Within r²SCAN, WInO4 in Pmn21 (no spin) is found to have a formation energy of -2.0 eV/atom.
Within SevenNet-0 (machine-learned potential), Zn2BeGe3As6 in C2 is found to have a formation energy of -0.2 eV/atom.
Within r²SCAN, elpasolite Rb2KGaF6 in Fm-3m is found to have a formation energy of -3.1 eV/atom.
VTlF3 in P63mc was studied in r²SCAN, where its formation energy equals -2.6 eV/atom.
Within r²SCAN, IrScTe3 in Pna21 (no spin) is found to have a formation energy of -0.7 eV/atom.
Within BEEF-vdW, with its ensemble's spread, beta-lithium aluminide is found to have a formation energy of -0.2 eV/atom. As measured, LiAl (Fd-3m) has a formation enthalpy of -48.6 kJ/mol, or -0.252 eV/atom (experimental value quoted from Barin's thermochemical tables).
CuCaP in P63/mmc was studied in r²SCAN, where its formation energy equals -1.0 eV/atom.
La6As3TeSe2 in C2/m was studied in r²SCAN+rVV10, where its formation energy equals -2.0 eV/atom.
Within r²SCAN+rVV10, 3R-molybdenum disulfide is found to have a formation energy of -1.1 eV/atom. In experiments on MoS2 (hexagonal, P63/mmc), the formation enthalpy is -275.7 kJ/mol (298 K).
Within PBEsol, Sc2CoAl in P4/mmm is found to have a formation energy of -0.4 eV/atom.
Within r²SCAN, MnNaP in P4/nmm is found to have a formation energy of -0.7 eV/atom.
Within r²SCAN, Ce3Rh4Si4 in Immm is found to have a formation energy of -1.1 eV/atom.
Within r²SCAN, Sn6YCa in P4/mmm is found to have a formation energy of -0.4 eV/atom.
Mg2Pt5Ga in Pbam was studied in r²SCAN, where its formation energy equals -0.8 eV/atom.
orthorhombic AgCsCl2 was studied in r²SCAN+rVV10, where its formation energy equals -1.5 eV/atom.
CuDy2RbSe4 in Cmcm was studied in r²SCAN, where its formation energy equals -1.8 eV/atom.
Within SOGGA, Ga2Rh3Ba in P6/mmm is found to have a formation energy of -0.6 eV/atom.
Within N12, In4CuNi5 in P4/mmm is found to have a formation energy of -0.2 eV/atom.
Within r²SCAN, LaCmAu2 in Pbcm is found to have a formation energy of -0.9 eV/atom.
AlGaPBi in Cc was studied in PBEsol, where its formation energy equals -0.2 eV/atom.
Within HSE06, TiPdAu2 in Pmmn (remark: doubtful: it includes the strain energy of another functional's geometry) is found to have a formation energy of -0.5 eV/atom.
Within r²SCAN+rVV10, Pu2CeTl3S6 in C2/m is found to have a formation energy of -1.6 eV/atom.
Within vdW-DF-cx, Sc2YAs3 in I4/mmm is found to have a formation energy of -1.5 eV/atom.
Ni3Ru2Si5 in Cmmm was studied in revTPSS (remark: doubtful: it includes the strain energy of another functional's geometry), where its formation energy equals -0.5 eV/atom.
Within r²SCANh, Al3Ni2Ce in P6/mmm is found to have a formation energy of -0.7 eV/atom.
Within r²SCAN-L, CdSc2 in P63/mmc is found to have a formation energy of -0.2 eV/atom.
Within r²SCAN, ZrBeN2 in P3m1 is found to have a formation energy of -1.4 eV/atom.
Within r²SCAN, Pt3Hf2Sc in Pmmn is found to have a formation energy of -1.1 eV/atom.
Within r²SCAN, Zn3CeRb2F12 in R-3m is found to have a formation energy of -3.0 eV/atom.
Within HSE06, Li3Ag2Au4 in C2/m is found to have a formation energy of -0.3 eV/atom.
AlIn4Ti5 in P4/mmm was studied in r²SCAN, where its formation energy equals -0.3 eV/atom.
In2IrBa6 in P21/c was studied in r²SCAN, where its formation energy equals -0.4 eV/atom.